CrSbSiO$_6$ (P-31c) / r2SCAN+U / volume: 9.5 A^3/atom
PdNi2Al (P4/mmm) / BLYP / volume: 13.2 A^3/atom
MnTaLu$_2$C$_3$ (Cm) / r2SCAN / volume: 14.1 A^3/atom
AgCuAl (Ama2) / r2SCAN+SOC / volume: 14.4 A^3/atom
FeV$_3$Ti$_2$ (R-3m) / r2SCAN / volume: 14.0 A^3/atom
potassium iron disulfide (C2/c) / r2SCAN / volume: 25.0 A^3/atom [experimental value: volume 24.80 Å³/atom (diffraction)]
germanium-III / HSE06 / volume: 20.7 A^3/atom [experimental value: volume 20.45 Å³/atom (diffraction)]
MgZn2Al3 (Immm) / r2SCAN / volume: 17.1 A^3/atom
Ti4IrZn (P4/mmm) / r2SCAN / volume: 15.7 A^3/atom
barium ruthenium trioxide (Pmn2$_1$) / r2SCAN / volume: 14.7 A^3/atom [experimental value: BaRuO3 (R-3m): volume 13.78 Å³/atom (diffraction)]
SrAg2SnO4 (P-1) / r2SCAN / volume: 16.3 A^3/atom
Zn$_4$Se$_2$STe (I-42m) / r2SCAN / volume: 23.2 A^3/atom